DFT results

Q: What does r2SCAN+U+rVV10 give for monoclinic Mo2OCl8 [C2/m]?
A: The ΔE_hull is 50 meV atom⁻¹ and the ρ_calc is 2.89 g/cm^3.

Task: estimate the r2SCAN+rVV10 result for Ca5Sn2As6 [Pbam].
Answer: ΔE_hull 0.0 meV atom⁻¹, cohesive energy E_c 3.85 eV atom⁻¹, ρ_calc 4.46 g/cm^3 and formation energy with SOC -1.055 eV atom⁻¹

Task: estimate the r2SCAN result for trigonal Sr3P2S8 [P-3m1].
Answer: ΔE_hull 61 meV atom⁻¹, cohesive energy E_c 4.12 eV atom⁻¹ and ρ_calc 3.11 g/cm^3

In experiments on Pb3P2S8 (P213), the density is 4.788 g/cm³ (cubic, X-ray density).
Q: What does r2SCAN+rVV10 give for cubic Pb3P2S8 [P2_13]?
A: The ΔE_hull is 0.0 meV atom⁻¹, the cohesive energy E_c is 3.69 eV atom⁻¹, the ρ_calc is 4.78 g/cm^3 and the formation energy with SOC is -0.478 eV atom⁻¹.

Q: What does r2SCAN+rVV10 give for MnPSe3 [R-3]?
A: The ΔE_hull is 0.0 meV atom⁻¹, the cohesive energy E_c is 3.53 eV atom⁻¹ and the ρ_calc is 4.58 g/cm^3.

Q: What does r2SCAN give for monoclinic V2PuBaO8 [C2/m]?
A: The ΔE_hull is 26 meV atom⁻¹, the cohesive energy E_c is 6.11 eV atom⁻¹, the ρ_calc is 4.95 g/cm^3 and the formation energy with SOC is -3.017 eV atom⁻¹.

Q: What does r2SCAN+rVV10 give for Na2DySbTe4 [P2/m] (remark: 4f levels left out)?
A: The ΔE_hull is 5 meV atom⁻¹, the ρ_calc is 5.61 g/cm^3 and the formation energy with SOC is -1.031 eV atom⁻¹.

Measurements on TeO2 (P41212) find a cohesive energy of 3.57 eV per atom (heats of formation) and a density of 5.9 g/cm³. Measurements on TeO2 (P43212) find a formation enthalpy of -322.7 kJ/mol (298.15 K).
Task: estimate the r2SCAN+rVV10 result for orthorhombic TeO2 [Pmc2_1].
Answer: ΔE_hull 41 meV atom⁻¹, cohesive energy E_c 3.81 eV atom⁻¹, ρ_calc 5.87 g/cm^3 and formation energy with SOC -1.062 eV atom⁻¹

Task: estimate the r2SCAN result for monoclinic NaCrSe2O8 [C2/m].
Answer: ΔE_hull 0.0 meV atom⁻¹, cohesive energy E_c 3.97 eV atom⁻¹ and ρ_calc 3.83 g/cm^3

Q: What does r2SCAN+rVV10 give for triclinic C15H9NO2 [P-1]?
A: The ΔE_hull is 269 meV atom⁻¹, the cohesive energy E_c is 5.50 eV atom⁻¹ and the ρ_calc is 1.54 g/cm^3.

Q: What does r2SCAN+rVV10 give for tetragonal Sr8Sb5At [I-4]?
A: The ΔE_hull is 0.0 meV atom⁻¹, the ρ_calc is 5.02 g/cm^3 and the formation energy with SOC is -1.335 eV atom⁻¹.

Q: What does r2SCAN+rVV10 give for monoclinic InZnMgBr5 [C2/c]?
A: The ΔE_hull is 41 meV atom⁻¹, the cohesive energy E_c is 2.86 eV atom⁻¹ and the ρ_calc is 4.23 g/cm^3.

Q: What does r2SCAN give for orthorhombic Zr2Ca3O7 [Cmcm]?
A: The ΔE_hull is 61 meV atom⁻¹, the cohesive energy E_c is 6.60 eV atom⁻¹ and the ρ_calc is 4.20 g/cm^3.

Q: What does r2SCAN+rVV10 give for LiTlMg2Cl6 [C2/c]?
A: The ΔE_hull is 111 meV atom⁻¹, the cohesive energy E_c is 3.46 eV atom⁻¹, the ρ_calc is 2.86 g/cm^3 and the formation energy with SOC is -1.890 eV atom⁻¹.

Task: estimate the r2SCAN result for Mg3HgO4 [Pmn21].
Answer: ΔE_hull 128 meV atom⁻¹, cohesive energy E_c 4.32 eV atom⁻¹, ρ_calc 5.36 g/cm^3 and formation energy with SOC -2.204 eV atom⁻¹

Q: What does r2SCAN+rVV10 give for Cu2PdF8 [C2/m]?
A: The ΔE_hull is 87 meV atom⁻¹, the cohesive energy E_c is 3.41 eV atom⁻¹ and the ρ_calc is 4.89 g/cm^3.

Task: estimate the r2SCAN+rVV10 result for triclinic FeY7Br12 [P-1].
Answer: ΔE_hull 0.0 meV atom⁻¹, cohesive energy E_c 4.41 eV atom⁻¹ and ρ_calc 4.50 g/cm^3

Q: What does r2SCAN give for trigonal ordered Rb1.5Na0.5BeF4 [P-3m1]?
A: The ΔE_hull is 0.0 meV atom⁻¹, the cohesive energy E_c is 4.58 eV atom⁻¹ and the ρ_calc is 3.53 g/cm^3.

Q: What does r2SCAN+rVV10 give for orthorhombic TlRbS [Pnma]?
A: The ΔE_hull is 0.0 meV atom⁻¹, the cohesive energy E_c is 2.97 eV atom⁻¹, the ρ_calc is 5.53 g/cm^3 and the formation energy with SOC is -0.861 eV atom⁻¹.

Task: estimate the r2SCAN result for monoclinic Fr2GeB4O9 [C2].
Answer: ΔE_hull 0.0 meV atom⁻¹, ρ_calc 4.92 g/cm^3 and formation energy with SOC -2.417 eV atom⁻¹

Q: What does r2SCAN+rVV10 give for C6H6AgBF4N4 [Pc]?
A: The ΔE_hull is 224 meV atom⁻¹, the cohesive energy E_c is 4.90 eV atom⁻¹ and the ρ_calc is 2.38 g/cm^3.

Task: estimate the r2SCAN+rVV10 result for monoclinic NpSb2O6 [C2/m].
Answer: ΔE_hull 123 meV atom⁻¹, cohesive energy E_c 5.23 eV atom⁻¹, ρ_calc 7.24 g/cm^3 and formation energy with SOC -2.166 eV atom⁻¹

Task: estimate the r2SCAN+U result for TbMnO3 [Pnma] (remark: 4f levels left out).
Answer: ΔE_hull 0.0 meV atom⁻¹, ρ_calc 7.60 g/cm^3 and total magnetic moment without the 4f contribution 4 μB per formula unit

Task: estimate the r2SCAN+U+rVV10 result for monoclinic MnHF5 [C2/c].
Answer: ΔE_hull 54 meV atom⁻¹ and ρ_calc 3.28 g/cm^3